Calculated properties

Calculations on As2S3 in P-1 (+2% biaxial strain in the (001) plane) with rev-vdW-DF2 yield a directionally averaged hole effective mass (harmonic mean) of 1.271 mₑ, an E<sub>strain</sub> of 2.790 meV atom⁻¹ and a mean biaxial stress (tension positive) of 0.940 GPa.
With BEEF-vdW, we obtain for CaHfPb2O6 in F-43m (remark: doubtful) a directionally averaged hole effective mass (harmonic mean) of 1.526 mₑ.
Calculations on a 2D sheet of ordered SnS<sub>1.5</sub>Se<sub>0.5</sub> with GLLB-SC yield a directionally averaged hole effective mass (harmonic mean) of 0.381 mₑ.
With LDA, we obtain for rhombohedral BiCd<sub>2</sub>SbO<sub>6</sub> in No. 148 a directionally averaged hole effective mass (harmonic mean) of 1.342 mₑ.
Calculations on hexagonal cadmium(II) telluride with PBEsol yield a directionally averaged hole effective mass (harmonic mean) of 0.167 mₑ, a Voigt–Reuss–Hill shear modulus of 13.80 GPa, an E<sub>Hill</sub> of 37.28 GPa, a C<sub>11</sub> of 60.61 GPa and a C<sub>12</sub> of 34.58 GPa. In the lab, CdTe (F-43m) shows a hole mass of 0.72 mₑ (of the heavy hole), a shear modulus of 13.9 GPa (polycrystal) and a Young's modulus of 36.5 GPa.
Calculations on cubic ordered Sn<sub>0.5</sub>Ge<sub>2.5</sub>N<sub>4</sub> in No. 216 with r2SCAN+SOC yield a directionally averaged hole effective mass (harmonic mean) of 0.934 mₑ.
Calculations on KHBr2 in I4/mcm with optB88-vdW yield a directionally averaged hole effective mass (harmonic mean) of 0.981 mₑ, a Voigt–Reuss–Hill shear modulus of 8.73 GPa, an E<sub>Hill</sub> of 22.91 GPa, a C<sub>11</sub> of 37.48 GPa and a C<sub>12</sub> of 20.73 GPa.
With GLLB-SC, we obtain for ZnTe in R-3m a directionally averaged hole effective mass (harmonic mean) of 0.406 mₑ. Experimentally, ZnTe (F-43m) has a hole mass of 0.65 m_e (298 K).
Calculations on orthorhombic TlLi<sub>2</sub>Cl<sub>3</sub> in No. 71 with r2SCAN yield a directionally averaged hole effective mass (harmonic mean) of 0.857 mₑ.
Calculations on Ga4AlP2Bi2Sb in Cm with HSE12s yield a directionally averaged hole effective mass (harmonic mean) of 0.070 mₑ and an alloy formation enthalpy from the Cm parent compounds Ga<sub>4</sub>AlP<sub>2</sub>Sb<sub>3</sub> and Ga<sub>4</sub>AlP<sub>2</sub>Bi<sub>3</sub> of 3.175 meV atom⁻¹.
Calculations on rhombohedral AuBa<sub>2</sub>N in No. 160 with r2SCAN yield a directionally averaged hole effective mass (harmonic mean) of 1.202 mₑ.
Calculations on tetragonal Cs<sub>2</sub>TeO<sub>4</sub> (caesium tellurate) in No. 139 with SCAN+rVV10 yield a directionally averaged hole effective mass (harmonic mean) of 1.684 mₑ.
With r2SCAN, we obtain for rhombohedral ScIn<sub>3</sub>O<sub>6</sub> in No. 148 (+1.8% shear strain between [11-20] and [0001]) (remark: doubtful) a directionally averaged hole effective mass (harmonic mean) of 2.100 mₑ.
Calculations on cubic TiAg<sub>3</sub>NaSe<sub>4</sub> in No. 215 with MS1 yield a directionally averaged hole effective mass (harmonic mean) of 0.607 mₑ.
Calculations on MoWO6 in P4/n with AM05 (remark: doubtful) yield a directionally averaged hole effective mass (harmonic mean) of 1.798 mₑ.
Calculations on ferroelectric lithium metatantalate (+2% uniaxial strain along [1-100]) with PBEsol (remark: doubtful) yield a directionally averaged hole effective mass (harmonic mean) of 1.998 mₑ.
With TASK, we obtain for a 2D sheet of hexagonal MoTe<sub>2</sub> (molybdenum(IV) telluride) in No. 187 (1 layer) a directionally averaged hole effective mass (harmonic mean) of 0.592 mₑ.
With LDA, we obtain for monoclinic C<sub>22</sub>F<sub>14</sub> (tetradecafluoropentacene) in No. 14 (-3% biaxial strain in the (010) plane) (remark: doubtful) a directionally averaged hole effective mass (harmonic mean) of 4.337 mₑ.
With PBEsol, we obtain for monoclinic AlGa<sub>2</sub>P<sub>3</sub> in No. 8 (at 4 GPa) a directionally averaged hole effective mass (harmonic mean) of 0.324 mₑ.
With rVV10, we obtain for triclinic C<sub>4</sub>H<sub>12</sub>Br<sub>6</sub>O<sub>4</sub>Ta<sub>2</sub> in No. 2 (at 1 GPa) (remark: doubtful) a directionally averaged hole effective mass (harmonic mean) of 3.295 mₑ.
With SCAN+rVV10, we obtain for orthorhombic ordered Cs<sub>0.75</sub>Na<sub>0.25</sub>Te in No. 71 a directionally averaged hole effective mass (harmonic mean) of 1.027 mₑ.
Calculations on monoclinic PbH<sub>4</sub> in No. 15 (at 2 GPa) with rev-vdW-DF2 yield a directionally averaged hole effective mass (harmonic mean) of 0.536 mₑ.
Calculations on monoclinic ordered Sc<sub>2</sub>Se<sub>1.5</sub>S<sub>1.5</sub> in No. 12 with r2SCAN+D3(BJ) yield a directionally averaged hole effective mass (harmonic mean) of 0.869 mₑ.
With r2SCAN, we obtain for NaAg3C4N4S4 in P1 (remark: doubtful) a directionally averaged hole effective mass (harmonic mean) of 2.003 mₑ.